Simulation summary

| compound | space group | functional | result | experimental value |
|---|---|---|---|---|
| alpha-AgSbS2 | C2/c | DFT-r2SCAN | electronic permittivity 8.27; ionic permittivity 6.48; refractive index 2.88; birefringence 0.328; reflectance below the gap 0.234; electronic polarisability 16.4 Å³ per formula unit | size of the birefringence = 0.45 (miargyrite, at 589 nm) |
| yttrium copper tin sulfide YCuSnS3 | Ama2 | DFT-r2SCAN | electronic permittivity 8.07; ionic permittivity 11.8; refractive index 2.84; birefringence 0.099; reflectance below the gap 0.230; electronic polarisability 22.2 Å³ per formula unit | - |
| PtGaTaO6 | P42nm | DFT-r2SCAN | electronic permittivity 6.05; ionic permittivity 11.7; refractive index 2.46; birefringence 0.183; reflectance below the gap 0.178; electronic polarisability 14.7 Å³ per formula unit | - |
| BaSc2Ge3O10 | P2_1/m | DFT-HSE06 | electronic permittivity 3.35; refractive index 1.83; birefringence 0.049; reflectance below the gap 0.086; electronic polarisability 22.3 Å³ per formula unit | - |
| Ba2SrBN3 | P4/mmm | DFT-HSE06 | electronic permittivity 4.97; refractive index 2.23; birefringence 0.475; reflectance below the gap 0.145; electronic polarisability 18.9 Å³ per formula unit | - |
| MgAl2O4 spinel | Fd-3m | DFT-HSE06 | electronic permittivity 2.87; lowest optical vibration at Γ 267 cm⁻¹; highest vibration at Γ, with the longitudinal shift 860 cm⁻¹ | electronic permittivity = 2.77 (300 K, infrared reflectance) |
| Ba5SrTe6 | C2/m | DFT-HSE06 | electronic permittivity 5.29; refractive index 2.30; birefringence 0.001; reflectance below the gap 0.155; electronic polarisability 71.1 Å³ per formula unit | - |
| CsNa2Be6(BO3)5 | C2 | DFT-r2SCAN | electronic permittivity 2.41; lowest optical vibration at Γ 45 cm⁻¹; highest vibration at Γ, with the longitudinal shift 1479 cm⁻¹; mean frequency of the polar vibrations 82 cm⁻¹ | - |
| zirconium tin fluoride ZrSnF6 | Cmme | DFT-HSE06 | electronic permittivity 2.90; refractive index 1.70; birefringence 0.063; reflectance below the gap 0.068; electronic polarisability 10.2 Å³ per formula unit | - |
| CoZrSbO6 | P4_2nm | r2SCAN+U and HSE06 | electronic permittivity 4.92; ionic permittivity 26.8; refractive index 2.22; birefringence 0.060; reflectance below the gap 0.143; electronic polarisability 14.1 Å³ per formula unit | - |
| cubic lanthanum aluminate | Pm-3m | DFT-HSE06 | electronic permittivity 4.22; refractive index 2.05; birefringence 0.000; reflectance below the gap 0.119; electronic polarisability 6.71 Å³ per formula unit | LaAlO3 (R-3c): refractive index = 2 (at 1240 nm, spectroscopic ellipsometry); LaAlO3 (perovskite, R-3c): electronic permittivity = 4.51 (single crystal, FTIR reflectivity with factorized TO-LO fit) |
| LaTiSiO5 | C2/c | r2SCAN+U and HSE06 | electronic permittivity 3.70; ionic permittivity 14.0; refractive index 1.92; birefringence 0.077; reflectance below the gap 0.100; electronic polarisability 11.3 Å³ per formula unit | - |
| Ba2GeO2S2 | P2_1/m | DFT-r2SCAN | electronic permittivity 4.00; ionic permittivity 7.24; refractive index 2.00; birefringence 0.074; reflectance below the gap 0.111; electronic polarisability 18.8 Å³ per formula unit | - |
| NaNbO2F2 | P2_1/c | DFT-r2SCAN | electronic permittivity 3.22; ionic permittivity 11.2; refractive index 1.79; birefringence 0.282; reflectance below the gap 0.081; electronic polarisability 8.08 Å³ per formula unit | - |
| HoAgSe2 | P212121 | DFT-r2SCAN | electronic permittivity 7.71; ionic permittivity 9.01; refractive index 2.78; birefringence 0.121; reflectance below the gap 0.221; electronic polarisability 16.2 Å³ per formula unit | - |
| LiLa2RuO6 | P21/c | DFT-HSE06 | electronic permittivity 5.06; refractive index 2.25; birefringence 0.039; reflectance below the gap 0.148; electronic polarisability 16.9 Å³ per formula unit | - |